## Zr$_{5}$Ge$_{3}$ (P6$_{3}$/mcm, hexagonal), under 6 GPa
mBEEF results
density of states within about 0.4 eV of the Fermi level: 0.468 states/eV per atom

## Pt$_{2}$S$_{2}$SeTe (Cm, monoclinic), neutral sulfur-on-platinum antisite defect (S$_{\mathrm{Pt}}$) (next to 3 S, 1 Se and 2 Te), supercell of 36 atoms
vdW-DF2 results
density of states within about 0.4 eV of the Fermi level: 0.228 states/eV per atom

## FeCo$_{2}$Ni$_{9}$ (P4/mmm, tetragonal)
HSE06 results
remark: doubtful: the cells may be in different spin or electronic states, so their differences needn't come from the stated change
density of states within about 0.4 eV of the Fermi level: 0.278 states/eV per atom
spin polarisation near the Fermi level: -20.36 %
largest spin moment on one atom: 3.449 μB

## Pd6CuBi (P4/mmm), neutral Cu-on-Pd antisite (next to 2 Bi, 2 Cu and 8 Pd), 32-atom cell
r²SCAN+SOC results
density of states within about 0.4 eV of the Fermi level: 0.768 states/eV per atom

## CsTl$_{2}$OCl (P4/mbm, tetragonal)
PBEsol results
density of states within about 0.4 eV of the Fermi level: 0.121 states/eV per atom

## Ni$_{2}$Mo$_{3}$O$_{8}$ (P6$_{3}$mc, hexagonal), +2% biaxial strain in (0001), no Poisson relaxation
PBEsol results
remark: doubtful: this method may have relaxed the cell to another structure than the given one
density of states within about 0.4 eV of the Fermi level: 0.423 states/eV per atom
spin polarisation near the Fermi level: -38.99 %
largest spin moment on one atom: 1.469 μB
energy relative to the unstrained cell: 12.17 meV/atom
mean in-plane stress, positive in tension: 8.908 GPa
lab value: unstrained Ni2Mo3O8 (hexagonal, polar honeycomb M2Mo3O8 type, P63mc): ordered moment = 1.1 μB (single crystal, for Ni, 2 K, single-crystal neutron diffraction)

## body-centered tetragonal In, gallium on a lattice site (Ga$_{\mathrm{In}}$), 1 out of 32
r²SCAN results
density of states within about 0.4 eV of the Fermi level: 0.396 states/eV per atom

## SrMg$_{6}$Al$_{2}$ (P4/mmm, tetragonal), neutral magnesium vacancy (V$_{\mathrm{Mg}}$) (site 2 of 3), supercell of 72 atoms
AM05 results
density of states within about 0.4 eV of the Fermi level: 0.465 states/eV per atom